Simulation summary

GGA-PBE gives VCo<sub>2</sub>NiSi<sub>2</sub> (vanadium cobalt nickel silicide) (#26) a calculated E<sub>gap</sub> of 0.00 eV.
Experimentally, BiOF (matlockite (PbFCl) type, P4/nmm) has a band gap of 3.6 eV. HSE06 gives BiOF (bismuth oxyfluoride) (#1) a calculated E<sub>gap</sub> of 4.43 eV.
Experiment gives Li2Nd2Ti3O10 (I4/mmm) a band gap of 3.65 eV (powder). HSE06 predicts that Li2Nd2Ti3O10 (P21/c) (remark: 4f levels left out) has a calculated E<sub>gap</sub> of 3.96 eV.
r²SCAN predicts that Pd<sub>2</sub>Be<sub>6</sub>B (palladium beryllium boride) (#225) has a calculated E<sub>gap</sub> of 0.00 eV.
HSE06 predicts that beta1-K2ThF6 has a calculated E<sub>gap</sub> of 8.92 eV.
HSE06 predicts that Na<sub>2</sub>SbAsSe<sub>4</sub> (#1) has a calculated E<sub>gap</sub> of 1.54 eV.
r2SCAN+rVV10 gives Rb3LaBi2 (Ibam) a calculated E<sub>gap</sub> of 0.89 eV.
As measured, LiCuS (phase not stated) has an optical gap of 2.5 eV (assuming forbidden direct transition, sputtered film, optical transmission and reflection). HSE06 predicts that LiCuS (P4/nmm) has a calculated E<sub>gap</sub> of 2.47 eV.
r2SCAN+rVV10 predicts that KSbF<sub>6</sub> (potassium hexafluoroantimonate) (#148) has a calculated E<sub>gap</sub> of 6.17 eV.
HSE06 predicts that Zn<sub>3</sub>PICl<sub>2</sub> (#6) has a calculated E<sub>gap</sub> of 2.85 eV.
HSE06 gives SbO2F (C2/m) a calculated E<sub>gap</sub> of 2.36 eV.
GGA-PBEsol gives SrHgO<sub>2</sub> (strontium mercury oxide) (#166) a calculated E<sub>gap</sub> of 2.45 eV.
HSE06 gives Ba<sub>3</sub>TiS<sub>5</sub> (barium titanium sulfide) (#62) a calculated E<sub>gap</sub> of 2.73 eV.
In the lab, HfNiSn (F-43m) shows a band gap of 0.49 eV (roughly, above 200 K, from the activation of conduction, on a single crystal). LDA predicts that half-Heusler HfNiSn (F-43m) (+2.4% biaxial strain in the (001) plane) has a calculated E<sub>gap</sub> of 0.24 eV.
HSE06 predicts that Li<sub>2</sub>CuVO<sub>4</sub> (lithium copper vanadium oxide) (#121) has a calculated E<sub>gap</sub> of 2.38 eV.
HSE06 predicts that K2Zn3SiAs4 (C222) has a calculated E<sub>gap</sub> of 0.97 eV.